Simulation summary

We ran DFT (r2SCAN) on HfTaBe4C4 [No. 164] and found that its volume per atom is 8.8 Å^3/atom.
When beta-trisilicon tetranitride [No. 176] (initial structure: P63) is calculated with DFT (PBEsol), the lowest ω_opt(Γ) (< 0 if imaginary) is 174.3 cm-1, the orientation-averaged phonon thermal conductivity at 300 K is 155.9 W/(m K), the κ_ph(300 K) perpendicular to the c axis is 103.9 W/(m K), the κ_ph ∥ c at 300 K is 259.9 W/(m K) and the average lattice thermal conductivity of the isotopically pure crystal at 300 K is 162.8 W/(m K). Experiment gives Si3N4 (P63/m) a thermal conductivity of 20 W/(m K) (ceramic, 298 K, hot-pressed 1900 °C, 4 wt% Y2O3 additive), a thermal conductivity of 69 W/(m K) (in the basal plane, 300 K) and a thermal conductivity of 180 W/(m K) (β, single crystal, along c, single grain within a sintered ceramic, thermoreflectance microscopy).